Calculated properties

| Compound | Symmetry | System | observed | Method | Remark | Result |
|---|---|---|---|---|---|---|
| BaTi5O11 | P21/c | - | - | LDA | of the electrons alone, at long wavelengths | RI 2.45; linear birefringence 0.0759 |
| Cu2MgAlS4 | I-42m | - | - | r2SCAN | - | imaginary part of the interband dielectric function at 0.5 eV 12; imaginary part of the interband dielectric function at 0.75 eV 5.7; imaginary part of the interband dielectric function at 1 eV 1.3; imaginary part of the interband dielectric function at 1.25 eV 0.54; imaginary part of the interband dielectric function at 1.5 eV 0.52; imaginary part of the interband dielectric function at 2 eV 1.2 |
| α-Ga(001)/monoclinic Bi2Se3O10(110) | - | - | - | r2SCAN+rVV10 with HSE06 band edges | this method failed a lab check: a barrier's change between two metals on one substrate | p-type Schottky barrier height 3.57 eV |
| ordered Hf0.5Zr0.375Ti0.125 | Pmn21 | tungsten atom occupying a zirconium lattice site (WZr) (site 1 of 2), substituted fraction x = 1/12 | - | HSE06 | - | near-Fermi-level density of states (DOS, window half-width ≈ 0.4 eV) 0.689 states/eV per atom |
| TcI4 | P2/c | - | - | r2SCAN+rVV10 | - | electric field gradient Vzz at Tc 2.18 ×10²¹ V/m²; electric field gradient asymmetry η at the technetium nucleus 0.15; abs(CQ) for Tc 6.79 MHz; Tc NQR frequency ν_NQR (highest line) 1.13 MHz |
| HfRhPt4 | C2/m | - | - | r2SCAN | - | V/N 15.7 Å³ per atom |
| Ca3P4 | Fdd2 | - | - | r2SCAN | - | compression modulus 53 GPa |
| TaSn4S8Se2 | P3m1 | - | - | OFR2 | - | computed E_gap 0.00 eV |
| ordered In0.5Al0.5N | Pna21 | aluminum vacancy (VAl), Δμ from equilibrium with the host's decomposition products | - | r2SCAN with HSE06 band edges | further charges may be stable | formation energy (charge -3, Fermi level at VBM) 13.63 eV |
| Y2RuRh | P4/mmm | - | - | r2SCAN | - | heat of formation -0.61 eV per atom |
| SiAs4Se8 | F-43m | selenium antisite on the silicon site (SeSi) | - | r2SCAN+rVV10 with HSE06 band edges | - | (-2/0) transition level above the valence band 0.66 eV; (-2/0) transition level below the conduction band 0.37 eV |
| Cs4LaAc3Te8 | R-3m | - | - | r2SCAN+rVV10 | - | electric field gradient Vzz at La 1.93 ×10²¹ V/m²; electric field gradient asymmetry η at the lanthanum nucleus 0.00; abs(CQ) for La 9.61 MHz; La NQR frequency ν_NQR (highest line) 2.06 MHz; electric field gradient Vzz at Ac 5.80 ×10²¹ V/m²; electric field gradient asymmetry η at the actinium nucleus 0.21 |
| PdGe | P213 | at 15 GPa | - | HSE12s | without LO-TO splitting | highest Γ-point phonon frequency 223 1/cm |
| BaYbB2O6 | R-3 | - | - | PBEsol | - | compression modulus 78 GPa |
| C22H24CoN4O8 | P-1 | - | - | r2SCAN+rVV10 | - | average QTAIM charge of N -1.34 e; average QTAIM charge of H 0.26 e; average QTAIM charge of Co 1.42 e; average QTAIM charge of C 0.35 e; average QTAIM charge of O -1.27 e |
| KVO2(SeO4)·H2O | P21/c | - | - | r2SCAN shifted to the HSE06 gap | - | static refractive index n(0) 1.79; high-frequency dielectric constant 3.20; refractive index at a wavelength of 589 nm 1.82; long-wavelength birefringence 0.191; birefringence Δn at 589 nm 0.209; Abbe number 32 |
| Al9Si2O16(BO3) | Cm | - | - | r2SCAN | - | C11 248 GPa; C12 120 GPa; C13 107 GPa; C22 381 GPa; C23 138 GPa; C33 245 GPa |
| Co2B | I4/mcm | - | ordered moment 0.76 μB (tetragonal I4/mcm, for Co, magnetization) | revPBE | - | Co spin magnetic moment ms 1.15 Bohr magnetons |
| TaSi | I41md | using the TaAs cell parameters | - | r2SCAN | - | frequency of the lowest Γ-point optical mode (negative values denote imaginary frequencies) 96.55 1/cm |
| NbRu3Al2 | Cmmm | - | - | r2SCAN | - | electrical resistivity at 300 K 8.9 μΩ cm |
| TiPdZn | P63/mmc | - | - | r2SCAN | - | C11 267 GPa; C12 127 GPa; C13 75.2 GPa; C33 257 GPa; C44 33.7 GPa |
| CePtAl4Ge2 | R-3m | (0001) surface, ending in Al over Pt and, on the other side, ending in Al over Ge | - | r2SCAN | - | averaged surface energy E_surf 1.25 J/m^2; mean surface stress (fxx + fyy)/2 (tension positive) 0.1 N/m |
| CaLaHOCl2 | P4/nmm | - | - | HSE06 | with a line 81% as strong at 451 cm⁻¹ | dominant Raman peak frequency from the HSE06 hybrid functional 324 1/cm |
| Ba3CoScO6 | R-3c | - | - | r2SCAN+U | - | mean onsite force constant of the barium atoms 120 N/m; mean onsite force constant of the cobalt atoms 388 N/m; mean onsite force constant of the scandium atoms 265 N/m; mean onsite force constant of the oxygen atoms 151 N/m |
| cubic NaF(100)/pyrochlore Gd2Ti2O7(100) | - | - | - | r2SCAN+rVV10 | - | work of interfacial separation 0.447 J/m^2; minimum atom–atom distance between film and substrate 2.13 Å; interfacial dipole -1.49 eV |
| La3CoBi | Pm | - | - | r2SCAN+rVV10 | - | Bi 6s orbital occupancy per atom 1.6; centroid of the occupied Bi 6s PDOS (EF = 0) -10.96 eV; Bi 6p orbital occupancy per atom 3.6; centroid of the occupied Bi 6p PDOS (EF = 0) -2.57 eV |
| BaNiGa6 | P4/mmm | - | - | r2SCAN | - | optical reflectivity R at 450 nm 57 %; optical reflectivity R at 550 nm 50 %; optical reflectivity R at 633 nm 53 %; optical reflectivity R at 650 nm 53 % |
| WO3 | Pbcm | p-type transport | - | r2SCAN + SOC | - | Seebeck coefficient at 300 K and a carrier concentration of 1e+18 cm⁻³ 665 μV/K; Seebeck coefficient at 300 K and a carrier concentration of 1e+19 cm⁻³ 467 μV/K; Seebeck coefficient at 300 K and a carrier concentration of 1e+20 cm⁻³ 270 μV/K; Seebeck coefficient at 300 K and a carrier concentration of 1e+21 cm⁻³ 95 μV/K |
| GeIrTe | P213 | (111) face | - | r2SCAN+rVV10 | - | surface energy 1.00 J/m^2 |
| AuCrSnSe3 | Cmcm | - | - | r2SCAN | - | Cr magnetic moment 3.04 Bohr magnetons |
| C11H16Cl2HgN4 | P-1 | - | - | r2SCAN + SOC | - | energy separation of the spin-split valence bands 0.00 meV; linear-in-k valence-band spin-splitting parameter 0.00 eV Å; spin splitting of the conduction band 0.00 meV; spin-splitting coefficient αCB 0.00 eV Å |
| CrMo5Te6 | Pm | - | - | r2SCAN+rVV10 | - | heat of formation -0.20 eV per atom |